Computed values

crystal	symmetry	case	method	remark	result	experiment
titanium dioxide (TiO$_{2}$)	-	Mn$_{i}$ migration, rutile, q=+3, unpaired electrons: 4	HSE06 hybrid DFT	this method missed its lab check	migration barrier along [0 0 1] 0.57 eV	-
GaSiS$_{3}$	P$\bar{3}$1m	-	r²SCAN with spin–orbit coupling	-	intrinsic S$_{aa}$(900 K) -535 μV K⁻¹; undoped thermopower at 900 K with ∇T along c 37 μV K⁻¹	-
MoMnFeAl	P4mm	-	DFT-LDA	-	near-Fermi-level density of states (DOS, window half-width ≈ 0.4 eV) 0.648 states/eV per atom	-
Sr$_{2}$Ge$_{3}$	Cmcm	-	r2SCAN meta-GGA	elastically unstable	elastic stiffness C44 -6.4 GPa; elastic stiffness C55 38.5 GPa; elastic stiffness C66 19.0 GPa	-
CuAu-ordered CuInTe2	P-4m2	-	r2SCAN meta-GGA	-	structural energy difference relative to the I$\bar{4}$2d form 3.66 meV atom⁻¹	-
DySnF7	P21	-	r2SCAN meta-GGA	-	energy separation between the two highest valence bands 0.00 eV	-
hafnium germanate (HfGeO$_{4}$)	P2$_{1}$2$_{1}$2	-	GGA-PBEsol	-	bulk elastic modulus 212 GPa	HfGeO4 (I41/a): bulk modulus 242 GPa
Ac$_{2}$MgCrO$_{6}$	P2$_{1}$/c	-	HSE06 hybrid DFT	-	calculated energy gap including spin-orbit interaction 2.49 eV	-
α-tungsten monoboride	-	-	r2SCAN meta-GGA	-	near-Fermi-level density of states (DOS, window half-width ≈ 0.2 eV) 0.279 states/eV per atom	-
Al4ZnGa	P4/mmm	-	GGA-PBEsol	-	lowest ω$_{opt}$(Γ) (< 0 if imaginary) 61.44 1/cm; e-ph resistivity at 300 K (I ∥ ab) 4.108 uOhm cm; c-axis electron-phonon resistivity at 300 K 5.304 uOhm cm; electron-phonon coupling parameter 0.509; conduction-electron mean free path at 300 K 14.56 nm	-
Ce2SnO2	I4/mmm	-	r2SCAN meta-GGA	-	ε$_{1}$ at 633 nm 0.05; imaginary dielectric function ε$_{2}$(633 nm) 9.0	-
2H-WTe2	P63/mmc	-	B3PW91	-	calculated electronic band gap 1.71 eV	WTe2 (Pmn21): band gap 0.07 eV (nanostructure, 1 layer, micro-focus laser ARPES at 30-40 K)